DFT results

According to r2SCAN+U+rVV10, (NH4)2MoCl6 [C2/m] has a Vzz(N) of -0.25 ×10²¹ V/m², an asymmetry parameter of the electric field gradient at N of 0.69, a magnitude of the N quadrupole coupling constant of 0.124 MHz, a frequency of the uppermost N NQR line of 0.114 MHz, a Vzz(Mo) of -13.7 ×10²¹ V/m² and an asymmetry parameter of the electric field gradient at Mo of 0.01. At the r2SCAN with HSE06 band edges level, a vacant O site (Va_O) in β-Ba₂TiO₄ (Wyck. 4e, frac. coords [0.33, 0.24, 0.81]) (remark: further charges may be stable) shows a double donor level (+2/+1) above Ev of 3.44 eV, a double donor level (+2/+1) below Ec of 2.30 eV, a donor level (+1/0) above Ev of 3.92 eV, a donor level (+1/0) below Ec of 1.81 eV, an acceptor level (0/−1) above Ev of 5.30 eV and an acceptor level (0/−1) below Ec of 0.44 eV. According to r2SCAN, monoclinic TiVWMo₃ intermetallic [P2₁/m] has a reflectance at 450 nm of 57 %, a reflectance at 550 nm of 58 %, a reflectance at 633 nm of 60 % and a reflectance at 650 nm of 61 %. According to r2SCAN, Heusler Ni2MnSn [Fm-3m] has an E_f of -0.24 eV/atom. Experiment gives it a formation enthalpy of -118.8 kJ/mol, or -0.3078 eV/atom (298 K, direct reaction calorimetry). At the r2SCAN with HSE06 band edges level, vanadium on the Hf site in cotunnite HfO₂ [Pnma] shows a number of unpaired electrons per defect of charge +1 of 0.00, a number of unpaired electrons per defect of charge 0 of 1, a number of unpaired electrons per defect of charge -1 of 2 and a number of unpaired electrons per defect of charge -2 of 3. According to r2SCAN, La3Cu2Si3 [Cmcm] has an electronic DOS at the Fermi energy of 0.78 per eV per atom. At the r2SCAN+rVV10 level, monoclinic BaTeSe₃ [P2₁/c] shows a bulk elastic modulus of 31 GPa. According to r2SCAN, Ca2MgF6 [P42/mnm] (at 600 K) has a phonon thermal conductivity (κph) of 2.8 W/m·K, an isotopically pure lattice thermal conductivity of 2.8 W/m·K, a phonon thermal conductivity κph in grains of size 100 nm of 2.6 W/m·K, a lattice heat diffusivity of 0.99 mm²/s, a CV of 2.84 MJ/(m³ K) and a heat-capacity-weighted anharmonic phonon linewidth as a percentage of frequency of 6.9. At the r2SCAN level, non-crystalline Si₀.₈La₀.₂O₁.₉ (remark: a learned potential made the glass) shows a formation energy E_f of -3.072 eV/atom. At the r2SCAN+rVV10 level, triclinic C₁₅H₁₉NO [P-1] shows an n-type DOS effective mass of 6.0 m_e, a conduction band effective density of states Nc at 300 K of 3.7e+20 cm⁻³, an energy distance from the lowest conduction band to the next of 0.31 eV, a hole effective mass of 6.0 m_e, a density-of-states mass md* for holes of 5.3 m_e and a VB effective density of states at 300 K of 3.1e+20 cm⁻³. At the r2SCAN level, La2Ni3AuSi4 [P-4m2] shows a C11 of 225 GPa, a C12 of 60.1 GPa, a C13 of 97.7 GPa, a C33 of 208 GPa, a C44 of 90.1 GPa and a C66 of 45.3 GPa. At the GW (G0W0@r2SCAN) level, InAl3B2As6 [P1] shows a calculated largest gap near EF of 0.626 eV and a calculated E_gap (HOMO-LUMO) of 0.626 eV. According to HSE06 + spin-orbit coupling, hole-type charge carriers in tetragonal Pt₅TlAs (platinum thallium arsenide) [P4/mmm] has a Seebeck coefficient at 600 K and a carrier concentration of 1e+18 cm⁻³ of -3 uV/K, a Seebeck coefficient at 600 K and a carrier concentration of 1e+19 cm⁻³ of -3 uV/K, a Seebeck coefficient at 600 K and a carrier concentration of 1e+20 cm⁻³ of -2 uV/K and a Seebeck coefficient at 600 K and a carrier concentration of 1e+21 cm⁻³ of 6 uV/K. According to HSE06, Cs2TlCd2Br7 [I4/mmm] has a calculated energy gap of 2.71 eV. At the HSE06 level, a random alloy of Zn0.875Mg0.125GeAs2 [I-42d] shows a calculated electronic band gap Eg with SOC included of 0.98 eV and a calculated bowing constant of the band gap of 0.43 eV. According to r2SCAN+SOC, rhombohedral SrLa₂SnO₆ (strontium lanthanum tin oxide) [R3] (under 4 GPa pressure) has an average volume per atom of 15.1 Å^3/atom.